DFT results

[DFT (r2SCAN)] Mo2Ni [I4/mcm], on the lattice of Nb2Ni: theoretical band gap Eg = 0.00 eV
[hybrid DFT (HSE06)] In3Ga4P4As3 [R3m], -3% biaxial strain in the (0001) plane (remark: doubtful: the cell may not be fully relaxed): theoretical band gap Eg = 0.98 eV
[r2SCAN+rVV10] triclinic C₄₄H₂₄N₄ [#2]: theoretical band gap Eg = 0.31 eV
[DFT (r2SCAN)] tetragonal In₇ZnBa₂ [#115]: theoretical band gap Eg = 0.00 eV
[r2SCAN+rVV10] trigonal LaPbLiCl₆ [#163]: theoretical band gap Eg = 4.32 eV
[hybrid DFT (HSE06)] orthorhombic ZrRb₂TeS₂ [#63]: theoretical band gap Eg = 1.96 eV
[hybrid DFT (HSE06)] Sr2ZnSbS5 [Cmc21]: theoretical band gap Eg = 0.00 eV
[hybrid DFT (HSE06)] orthorhombic CrNiO₄ [#63]: theoretical band gap Eg = 3.16 eV
[r2SCAN+rVV10] monoclinic TaGaPtTe₅ [#12]: theoretical band gap Eg = 0.00 eV
[r2SCAN+rVV10] monoclinic ScY₂N₂ [#8]: theoretical band gap Eg = 0.00 eV
[hybrid DFT (HSE06)] monoclinic TcAuBr₆ [#12]: theoretical band gap Eg = 1.24 eV
[hybrid DFT (HSE06)] zinc-blende AlP [#216], under biaxial strain of +3% in the (111) plane, other dimensions fixed: theoretical band gap Eg = 2.26 eV [observed: unstrained AlP (F-43m): band gap 2.43 eV]
[r2SCAN+rVV10] rhombohedral TmDyGeI₂ [#160] (remark: 4f levels left out): theoretical band gap Eg = 0.33 eV
[hybrid DFT (HSE06)] AsS [Pbcn]: theoretical band gap Eg = 1.25 eV [observed: AsS (realgar, P21/c): band gap 2.5 eV]
[r2SCAN+rVV10] orthorhombic Nd₂LiRbS₄ [#63] (remark: 4f levels left out): theoretical band gap Eg = 2.06 eV
[DFT (LDA)] orthorhombic ZnAu₂Sr₂Si₅ [#38], -0.5% [100] uniaxial strain: theoretical band gap Eg = 0.00 eV
[DFT (r2SCAN)] hexagonal Al₃NbTa₂B₁₂ [#191]: theoretical band gap Eg = 0.00 eV
[hybrid DFT (HSE06)] In3Ga4P3Sb4 [R3m], at 2 GPa (remark: doubtful: the run may have ended in a false, metastable or unconverged electronic or spin state): theoretical band gap Eg = 0.00 eV
[DFT-PBEsol] monoclinic Cu₂PdPt₈ [#12]: theoretical band gap Eg = 0.00 eV
[hybrid DFT (HSE06)] triclinic TcMo₃Sc₁₇O₃₅F [#1]: theoretical band gap Eg = 1.73 eV
[hybrid DFT (HSE06)] alpha-UO3 [P-3m1]: theoretical band gap Eg = 3.05 eV [observed: UO3 (P-3m1): band gap 2.26 eV (film, UV-vis spectroscopy)]
[hybrid DFT (HSE06)] monoclinic In₂AgCsTe₄ [#15]: theoretical band gap Eg = 1.65 eV
[DD-r2SCANH] 2H-MoTe₂ [#194], (0001) plane strained biaxially by -2%: theoretical band gap Eg = 1.10 eV [observed: unstrained MoTe2 (2H, P63/mmc): band gap 1.0 eV (indirect, bulk)]
[hybrid DFT (HSE06)] tetragonal CrFeMgO₄ [#91]: theoretical band gap Eg = 3.17 eV